beta-CdP2 [P43212] by r²SCAN → atomic volume 23.4 Å^3/atom [experiment: volume = 23.04 Å³/atom (diffraction)]
strontium lithium aluminum nitride [P1̄] by r²SCAN+D3 → atomic volume 11.3 Å^3/atom